First-principles data

## tetragonal AgCu2PSe4 (I-42m, #121)
DFT-r2SCAN results
effective mass of electrons: 0.11 m₀

## triclinic C8H5BrO4 (P-1, #2)
DFT-HSE06 results
computed E_gap: 4.06 eV

## orthorhombic CaNb3O6 (Immm, #71)
DFT-r2SCAN results
B/G ratio: 1.93
longitudinal speed of sound: 7.43 km s⁻¹
transverse sound velocity: 4.11 km s⁻¹
mean sound speed: 4.58 km s⁻¹
characteristic Debye temperature Θ: 592 K
minimum phonon thermal conductivity: 1.6 W m⁻¹ K⁻¹

## tetragonal BaFGaO4Sr2 (I4/mcm, #140), vanadium-for-Ga substitution
r2SCAN with HSE06 band edges results
remark: further charges may be stable
ZPL energy for electron capture by the +2 charge state: 2.97 eV
reorganisation energy λ for electron capture by a centre of charge +2: 1.18 eV
mean phonon energy of the q → q − 1 electron-capture transition with q = +2: 84 meV
lower limit of the Huang-Rhys parameter for electron capture at q = +2: 14.1
classical barrier for electron capture by multiphonon emission at a center of charge +2: 0.67 eV
E_em (radiative e⁻ capture, initial charge +2): 1.79 eV

## cubic BHfRu3 (Pm-3m, #221)
DFT-r2SCAN results
min. optical phonon freq. at Γ (imag. as negative): 130.2 cm-1

## AuCu3-type Sn3Y (Pm-3m, #221)
DFT-PBEsol results
volume: 25.0 Å^3/atom

## GaN(110) (F-43m)/BaAgSb(10-10) (P6_3/mmc) heterojunction
r2SCAN+rVV10 with HSE06 band edges results
valence band discontinuity ΔE_v (positive if higher in GaN): -2.72 eV
conduction band discontinuity ΔE_c (positive if higher in GaN): -0.0670 eV

## amorphous 71HfO2-29Ta2O5 (mol%)
r2SCAN+rVV10 results
remark: a learned potential made the glass
harmonic phonon specific heat at 500 K: 0.331 J g⁻¹ K⁻¹
harmonic phonon specific heat at 600 K: 0.342 J g⁻¹ K⁻¹

## cubic AlLi3N2 (Ia-3, #206), Mg-for-Li substitution
r2SCAN with HSE06 band edges results
remark: further charges may be stable
donor level (0/+) above E_v: 4.08 eV
donor level (0/+) below E_c: 0.07 eV

## Cu2GeSe3 (Cc)
DFT-HSE06 results
volume: 21.9 Å^3/atom
measured: volume 21.48 Å³/atom (293 K, diffraction)

## tetragonal N2YZr (P4/mmm, #123)
DFT (LDA) results
DOS within ~0.2 eV of E_F: 0.223 states/eV per atom
avg. Fermi velocity v_F: 8.926 10⁵ m/s

## orthorhombic Al2Fe3Si4 (Cmcm, #63), valence-band holes
r2SCAN + SOC results
remark: The undoped crystal's own electrons and holes change the coefficient by 10 μV/K or more up to 10²¹ per cm³ at 300 K, up to 10²¹ at 600 K and up to 10²¹ at 900 K, and the second set's often at heavier doping and lower temperature too. Those values hang on the overlap, and on giving electrons and holes the same relaxation time
thermopower at 300 K for a doping level of 1e+18 cm⁻³: 0 μV/K
thermopower at 300 K for a doping level of 1e+19 cm⁻³: 0 μV/K
thermopower at 300 K for a doping level of 1e+20 cm⁻³: 0 μV/K
thermopower at 300 K for a doping level of 1e+21 cm⁻³: 0 μV/K

## RhIrBi6 (P-1)
r2SCAN+rVV10 results
reflectivity at 450 nm: 59 %
reflectivity at 550 nm: 61 %
reflectivity at 633 nm: 61 %
reflectivity at 650 nm: 61 %

## orthorhombic Fr2PtSb2 (Cmcm, #63)
G0W0@r2SCAN (with r2SCAN's spin-orbit coupling added) results
computed minimum direct band gap (G0W0+SOC): 1.31 eV
computed ΔE_g (direct minus fundamental, SOC-corrected G0W0): 0.06 eV

## ZnGa7Al4 (P-1)
DFT-r2SCAN results
shear modulus G: 10.4 GPa
Young's modulus: 29.6 GPa
Poisson ratio: 0.43
ρ_calc: 5.49 g/cc
bulk modulus of elasticity: 69.0 GPa
universal anisotropy factor A_U: 0.52

## BiCu2GaSe4 (I-42m)
DFT-r2SCAN results
n_o: 3.335
index of refraction for c-polarized light: 3.126